Calculations on InB5O8(OH)2 in C2 with DFT (r2SCAN) yield a rms displacement along one axis at 298 K (In) of 0.060 Å, a rms displacement along one axis at 298 K (H) of 0.132 Å, a rms displacement along one axis at 298 K (B) of 0.061 Å and a rms displacement along one axis at 298 K (O) of 0.067 Å.

Calculations on Ca3TeS2 in Immm with hybrid DFT (HSE06) yield a calculated band gap of 2.43 eV.

Calculations on radon(IV) fluoride (RnF4) in No. 14 with r2SCAN+rVV10 shifted to the HSE06 gap yield an onset of direct absorption at 1 per μm of 4.64 eV, a calculated onset above band gap of 0.24 eV, an onset of direct absorption at 10 per μm of 6.34 eV, a direct absorption at 589 nm of 0.00 per μm and an efficiency of an ideal solar cell 0.5 μm thick by direct absorption of 0.0 %.

Calculations on LiTlMnBr4 in No. 82 with r2SCAN+U+rVV10 yield a largest spin moment within a sphere of 4.47 μB.

Calculations on Cr migration by the interstitial mechanism in LaAlO3 in R-3c (rhombohedral, charge +2, unpaired electrons: 4) with DFT (r2SCAN) yield a migration barrier (in all three dimensions) of 1.91 eV.

Calculations on trigonal Sb2Te(0001)/orthorhombic nickel monosilicide (111) with r2SCAN+rVV10 yield a work of separation of 1.48 J/m², a shortest distance across of 2.40 Å and a contact potential of -0.06 eV.

Calculations on ZrTaCu in P4/nmm with DFT (r2SCAN) yield a nearest neighbours (Cu–Cu) of 2.68 Å, a nearest neighbours (Zr–Cu) of 2.75 Å and a nearest neighbours (Ta–Ta) of 2.80 Å.

With DFT (r2SCAN), we obtain for RbCd(NO2)3 in R3 a rms displacement at 298 K (Rb, c) of 0.149 Å, a rms displacement at 298 K (Rb, perpendicular to c) of 0.160 Å, a rms displacement at 298 K (Cd, c) of 0.110 Å, a rms displacement at 298 K (Cd, perpendicular to c) of 0.115 Å, a rms displacement at 298 K (N, c) of 0.132 Å and a rms displacement at 298 K (N, perpendicular to c) of 0.132 Å.

Calculations on amorphous HZO (Zr:Hf = 56:44) with r2SCAN+rVV10 (remark: a learned potential made the glass) yield a density of 7.28 g/cm³.

With DFT (r2SCAN), we obtain for ScNb in Pm-3m a density of 5.40 g/cm³, an energy above competing phases of 278 meV/atom and a states at Fermi level of 0.95 per eV per atom.

With DFT (r2SCAN), we obtain for CdBeSe2 in No. 26 (at 600 K) a lattice thermal conductivity within one 100 nm grain (a) of 3.1 W/(m K), a lattice thermal conductivity within one 100 nm grain (b) of 1.8 W/(m K) and a lattice thermal conductivity within one 100 nm grain (c) of 1.8 W/(m K).

Calculations on SrCaMgSbAs in No. 36 with r2SCAN+rVV10 yield a field gradient Vzz (Sb) of -11.2 ×10²¹ V/m², a field gradient's asymmetry (Sb) of 0.92, a quadrupole coupling size (Sb) of 148 MHz, a highest NQR line (Sb) of 39.5 MHz, a field gradient Vzz (As) of -5.58 ×10²¹ V/m² and a field gradient's asymmetry (As) of 0.42.

Calculations on ordered Ta0.5Nb0.5Si2 in No. 12 with DFT (r2SCAN) yield a permittivity at 633 nm (ε1) of 11 and a permittivity at 633 nm (ε2) of 21.

Calculations on Er2Ni2Ga in No. 71 with DFT (r2SCAN) yield an electrons per atom (filled shells, Ga 4p) of 2.6 and a band centre from the Fermi level (filled shells, Ga 4p) of -2.71 eV.

With r2SCAN+rVV10, we obtain for K3TlBr6 in P21/c an electrons per atom (filled shells, K 3p) of 6.0, a band centre from the valence band top (filled shells, K 3p) of -11.65 eV, an electrons per atom (filled shells, Tl 6s) of 1.1, a band centre from the valence band top (filled shells, Tl 6s) of -5.21 eV, an electrons per atom (filled shells, Tl 6p) of 1.4 and an electrons per atom (filled shells, Br 4p) of 5.5.

Calculations on SrGa2As2O7 in R32 with DFT (r2SCAN) yield a field gradient Vzz (Sr) of -3.25 ×10²¹ V/m², a field gradient's asymmetry (Sr) of 0.00, a quadrupole coupling size (Sr) of 24.0 MHz, a highest NQR line (Sr) of 3.99 MHz, a field gradient Vzz (Ga) of -3.94 ×10²¹ V/m² and a field gradient's asymmetry (Ga) of 0.00.

Calculations on RbNpTiO5 in No. 15 with DFT (r2SCAN) yield an electron density of states mass of 3.7 m_e, an effective density of conduction states at 300 K of 1.8e+20 per cm³, a distance to the next conduction band of its spin of 0.11 eV, a distance to the conduction bottom of the other spin of 0.65 eV, a hole mass of 5.8 m_e and a hole density of states mass of 4.9 m_e.

With r2SCAN+rVV10, we obtain for tetragonal InGaSb2(100) [zincblende (110)]/orthorhombic germanium selenide (100) a work of separation of 0.33 J/m², a shortest distance across of 3.04 Å and an interface dipole of -0.20 eV.

Calculations on silicon carbide (110) (F-43m)/tetragonal cadmium silicon arsenide (101) with r2SCAN+rVV10 yield a work of separation of 0.744 J/m², a shortest distance across of 2.22 Å and an interface dipole of 0.217 eV.

With DFT (r2SCAN), we obtain for Ca3Pt2Ag in P4/mmm an interband ε2 (0.5 eV) of 17, an interband ε2 (0.75 eV) of 15, an interband ε2 (1 eV) of 20, an interband ε2 (1.25 eV) of 39, an interband ε2 (1.5 eV) of 39 and an interband ε2 (2 eV) of 11.

Calculations on LaSc2Ir9 in No. 166 with DFT (r2SCAN) yield an interband ε2 (3 eV) of 18 and an interband ε2 (5 eV) of 8.1.

Calculations on TlH5P2O8 in No. 15 with DFT (r2SCAN) yield a volume of 11.6 Å³/atom. Measurements on it find a volume of 11.78 Å³/atom (diffraction).

Calculations on I4/mcm Nb5Si3(110) on F-43m InP(110) with r2SCAN+rVV10 with HSE06 band edges (remark: this method failed a lab check: a barrier's change between two metals on one substrate) yield an electron barrier of 0.62 eV and a hole barrier of 0.76 eV.

Calculations on Hf2Mn4Al3 in No. 164 with DFT (LDA) (remark: doubtful: it includes the strain energy of another functional's geometry) yield a formation energy of -0.24 eV/atom.

Calculations on NH4FePO4·H2O in No. 7 with r2SCAN+U+rVV10 and HSE06 yield an elastic constant (C11) of 93.4 GPa, an elastic constant (C12) of 31.8 GPa, an elastic constant (C13) of 41.0 GPa, an elastic constant (C22) of 67.0 GPa, an elastic constant (C23) of 45.8 GPa and an elastic constant (C33) of 114 GPa.

Calculations on TiNb2CN2 in No. 164 with r2SCAN+SOC yield a formation energy of -1.26 eV/atom.

With r2SCAN+rVV10, we obtain for a (001)-oriented surface of diselenium pentoxide (Se2O5) in No. 14 (terminated by O over O and Se, from the bulk band edges) a surface ionization energy of 8.37 eV.

Calculations on cubic lanthanum aluminate (100) grown on tetragonal barium peroxide (001) with r2SCAN+rVV10 with HSE06 band edges yield a valence offset (film less substrate) of -0.417 eV and a conduction offset (film less substrate) of 0.595 eV.

Calculations on Ga0.5In0.5P/Ga0.625In0.375As on Ga0.625In0.375As(110) with HSE06 + SOC yield an electron barrier from the first layer into the second of -0.327 eV, a hole barrier from the first layer into the second of -0.370 eV, a calculated first layer's gap of 1.448 eV and a calculated second layer's gap of 0.751 eV.

With DFT (r2SCAN), we obtain for Ti2Fe3 in No. 139 a unscreened plasma energy of free electrons of 4.07 eV, a least unscreened plasma energy over polarisations of 3.96 eV, a lowest plasmon of 9.67 eV, a sunlight absorbed by an opaque piece of 43 %, a daylight through a 10 nm film of 22 % and a width of hyperbolic range of 0.00 eV.

Calculations on Mn9Co7 in No. 221 with DFT (r2SCAN) yield a magnetisation of 1.86 T and a spin polarisation at Fermi level of 84 %.

With r2SCAN with HSE06 band edges, we obtain for a Ca_i center in tricalcium tungstate (Ca3WO6) in No. 148 (remark: further charges may be stable) a zero phonon line (hole capture at charge +1) of 3.73 eV, a relaxation energy (hole capture at charge +1) of 1.15 eV, an emission peak if radiative (hole capture at charge +1) of 2.59 eV and an emission width at 300 K (hole capture at charge +1) of 0.71 eV.